{"formula": "Al3 Ba3 Ge2 Si1", "sg": "P-62m, hexagonal", "xc": "r2SCAN+rVV10", "density [g/cm³]": 4.40, "formation energy with respect to competing phases [meV/atom]": 1, "cohesive energy per atom [eV atom⁻¹]": 3.98, "N(EF) [per eV per atom]": 0.45}
{"formula": "La5 O7 Se6 V3", "sg": "Pmmn, orthorhombic", "xc": "r²SCAN", "resistivity–mean free path product along the worst axis [×10⁻¹⁶ Ω m²]": 909, "spin polarization P of the electric current [%]": 100}
{"formula": "Ag3 Ca1 Mg2", "sg": "P4/mmm, tetragonal", "xc": "r²SCAN", "remark": "without LO-TO splitting", "highest Γ-point phonon frequency [cm⁻¹]": 227}
{"formula": "D88 Ti5Si3", "xc": "r²SCAN", "bulk modulus [GPa]": 148, "experimental value": "bulk modulus 140 GPa (single crystal, Hill average of elastic constants measured by resonance)"}